Calculated properties

orthorhombic VCaO<sub>3</sub> (Pnma), double counting: following, bands: pbesol, kelvin: 600
functional: PBEsol+DMFT at 600 K, paramagnetic
E<sub>g</sub> (DMFT, paramagnetic): 0.0 eV
ratio of the DMFT effective mass to the band mass: 1.72
Sommerfeld constant per formula unit calculated within DMFT: 9.7 mJ/(mol K²)
largest screened local moment along one axis from paramagnetic DMFT: 0.45 Bohr magnetons
largest instantaneous local magnetic moment along one axis from DMFT: 1.57 Bohr magnetons
experimental value: VCaO3 (Pnma): Sommerfeld coefficient = 9.25 mJ/(mol K²) (below 20 K, by heat-pulse calorimetry, on a polycrystal)

TiIrGeSi (P4mm)
functional: PBEsol+DMFT
electronic specific-heat coefficient γ: 6.056 mJ/(mol K²)

orthorhombic Ir<sub>2</sub>MnHf (Pmmm)
functional: r2SCAN
energy above the ground-state hull: 45 meV per atom
cohesive energy (E<sub>coh</sub>): 6.75 eV per atom
DOS at the Fermi level: 0.27 per eV per atom
γ<sub>band</sub>: 2.56 mJ/(mol K²)
density: 16.3 g/cm^3
formation energy E<sub>f</sub> calculated with spin–orbit coupling (SOC): -0.786 eV per atom

orthorhombic PbSbO<sub>2</sub>Cl (Cmcm)
functional: r2SCAN
C<sub>V</sub>,m at 50 K: 40.0 J/(mol K)
C<sub>V</sub>,m at 100 K: 69.0 J/(mol K)
C<sub>V</sub>,m at 200 K: 97.5 J/(mol K)
C<sub>V</sub>,m at 298 K: 109.5 J/(mol K)
C<sub>V</sub>,m at 600 K: 120.5 J/(mol K)
C<sub>V</sub>,m at 1000 K: 123.0 J/(mol K)

tetragonal Al<sub>2</sub>RhNb (P4/mmm)
functional: PBEsol
softest optical mode frequency at q = 0 (negative if unstable): 143.2 cm⁻¹
mean coefficient of linear thermal expansion at room temperature: 8.143 ×10⁻⁶ K⁻¹
overall Grueneisen parameter (T = 300 K): 1.697
molar heat capacity at constant pressure and 300 K: 91.16 J/(mol K)
298.15 K entropy: 102.64 J/(mol K)

orthorhombic MoMg<sub>2</sub>O<sub>4</sub> (Pbca)
functional: r²SCAN+U, quasi-harmonic to first order, at constant pressure, with the electrons' part, if any
heat capacity at constant pressure at room temperature (r2SCAN+U): 132.3 J/(mol K)

Ca(O2)2 (P2/m)
functional: r²SCAN+rVV10
phonon contribution to the entropy (T = 50 K): 20.5 J/(mol K)
phonon contribution to the entropy (T = 100 K): 52.5 J/(mol K)
phonon contribution to the entropy (T = 200 K): 105.5 J/(mol K)
phonon contribution to the entropy (T = 298 K): 144.0 J/(mol K)
phonon contribution to the entropy (T = 600 K): 219.5 J/(mol K)
phonon contribution to the entropy (T = 1000 K): 279.5 J/(mol K)

cubic Ga<sub>2</sub>Co<sub>21</sub>B<sub>6</sub> (Fm-3m)
functional: PBEsol+DMFT at 600 K with a fixed double counting
share of the density of states projected onto magnetic ions at the poorer gap edge in dynamical mean-field theory (0 if there is no gap or a wide band sets it): 0.00 %
electronic heat capacity coefficient by DMFT: 216.3 mJ/(mol K²)

melt-quenched amorphous As<sub>31</sub>Te<sub>11</sub>Se<sub>58</sub> (at.%)
functional: r²SCAN+rVV10
remark: a learned potential made the glass
phonon contribution to the entropy at room temperature: 5.24 k_B per atom
zero-point energy per atom: 24.6 meV per atom

cubic AlAuAgY (F-43m)
functional: r2SCAN
energy above the ground-state hull: 107 meV per atom
cohesive energy (E<sub>coh</sub>): 4.06 eV per atom
DOS at the Fermi level: 0.34 per eV per atom
γ<sub>band</sub>: 3.20 mJ/(mol K²)
density: 8.94 g/cm^3
formation energy E<sub>f</sub> calculated with spin–orbit coupling (SOC): -0.568 eV per atom

monoclinic CaAg<sub>2</sub>TlF<sub>8</sub> (P2/m)
functional: r2SCAN
energy above the ground-state hull: 29 meV per atom
cohesive energy (E<sub>coh</sub>): 3.65 eV per atom
DOS at the Fermi level: 0.30 per eV per atom
γ<sub>band</sub>: 8.5 mJ/(mol K²)
density: 6.17 g/cm^3
formation energy E<sub>f</sub> calculated with spin–orbit coupling (SOC): -2.233 eV per atom

melt-quenched amorphous Ge<sub>12</sub>Si<sub>15</sub>Se<sub>73</sub> (at.%)
functional: r²SCAN+rVV10
remark: a learned potential made the glass
phonon contribution to the entropy at room temperature: 4.57 k_B per atom
zero-point energy per atom: 33.2 meV per atom

triclinic V<sub>3</sub>ZnO<sub>7</sub> (P-1)
functional: r²SCAN+U
C<sub>V</sub>,m at 50 K: 28 J/(mol K)
C<sub>V</sub>,m at 100 K: 74 J/(mol K)
C<sub>V</sub>,m at 200 K: 155 J/(mol K)
C<sub>V</sub>,m at 298 K: 202 J/(mol K)
C<sub>V</sub>,m at 600 K: 252 J/(mol K)
C<sub>V</sub>,m at 1000 K: 266 J/(mol K)

trigonal In<sub>2</sub>Cu<sub>2</sub>Co (P3m1), with the lattice vectors of CoAu<sub>2</sub>In<sub>2</sub>
functional: PBEsol+DMFT
electronic specific-heat coefficient γ: 22.275 mJ/(mol K²)

Fe2Pt5Al (Pbam)
functional: r2SCAN
energy above the ground-state hull: 10 meV per atom
cohesive energy (E<sub>coh</sub>): 5.70 eV per atom
DOS at the Fermi level: 0.44 per eV per atom
γ<sub>band</sub>: 8.24 mJ/(mol K²)
density: 16.02 g/cm^3
formation energy E<sub>f</sub> calculated with spin–orbit coupling (SOC): -0.507 eV per atom

rhombohedral Zn<sub>3</sub>Rh<sub>4</sub>Si (R-3m)
functional: r2SCAN
energy above the ground-state hull: 0.0 meV per atom
cohesive energy (E<sub>coh</sub>): 4.51 eV per atom
DOS at the Fermi level: 0.28 per eV per atom
γ<sub>band</sub>: 5.20 mJ/(mol K²)
density: 10.14 g/cm^3

rhombohedral Ag<sub>2</sub>Pd<sub>5</sub> (R-3m)
functional: r2SCAN
energy above the ground-state hull: 73 meV per atom
cohesive energy (E<sub>coh</sub>): 3.72 eV per atom
DOS at the Fermi level: 0.96 per eV per atom
γ<sub>band</sub>: 15.82 mJ/(mol K²)
density: 11.32 g/cm^3

NbSi4C5 (I-4m2)
functional: r2SCAN
softest optical mode frequency at q = 0 (negative if unstable): 133.1 cm⁻¹
mean coefficient of linear thermal expansion at room temperature: 0.878 ×10⁻⁶ K⁻¹
overall Grueneisen parameter (T = 300 K): 0.247
molar heat capacity at constant pressure and 300 K: 153.4 J/(mol K)
298.15 K entropy: 129.1 J/(mol K)

rhombohedral Ni<sub>3</sub>PtCo<sub>2</sub> (R-3m)
functional: PBEsol+DMFT
electronic specific-heat coefficient γ: 128.04 mJ/(mol K²)

kesterite-type ZnAg<sub>2</sub>GeS<sub>4</sub>
functional: first-order quasi-harmonic phonons in HSE06 (with r²SCAN's k-mesh correction)
mean linear thermal expansivity α<sub>V</sub>/3 at room temperature from HSE06: 8.9 ×10⁻⁶ K⁻¹
mean linear thermal expansion coefficient from 300 to 1000 K calculated with HSE06: 9.7 ×10⁻⁶ K⁻¹
mode-averaged Gruneisen parameter ⟨γ⟩ from HSE06 at room temperature: 0.93
isochoric temperature derivative of pressure at room temperature from the HSE06 hybrid functional: 1.61 MPa/K
Reuss bulk modulus B<sub>R</sub> at room temperature (HSE06): 58.8 GPa
HSE06 isobaric heat capacity at room temperature: 184.0 J/(mol K)

Ca3Pd3Cu2 (Cmcm)
functional: r2SCAN
energy above the ground-state hull: 74 meV per atom
cohesive energy (E<sub>coh</sub>): 3.76 eV per atom
DOS at the Fermi level: 0.35 per eV per atom
γ<sub>band</sub>: 6.56 mJ/(mol K²)
density: 5.81 g/cm^3

tetragonal InMn<sub>2</sub>W (P4/mmm)
functional: PBEsol+DMFT
electronic specific-heat coefficient γ: 20.064 mJ/(mol K²)

melt-quenched amorphous In<sub>6</sub>Sb<sub>13</sub>Se<sub>81</sub> (at.%)
functional: r²SCAN+rVV10
remark: a learned potential made the glass
phonon contribution to the entropy at room temperature: 5.36 k_B per atom
zero-point energy per atom: 23.1 meV per atom

rhombohedral AuPd<sub>2</sub>La (R-3m)
functional: r2SCAN
energy above the ground-state hull: 86 meV per atom
cohesive energy (E<sub>coh</sub>): 4.62 eV per atom
DOS at the Fermi level: 0.39 per eV per atom
γ<sub>band</sub>: 3.64 mJ/(mol K²)
density: 10.71 g/cm^3
formation energy E<sub>f</sub> calculated with spin–orbit coupling (SOC): -0.735 eV per atom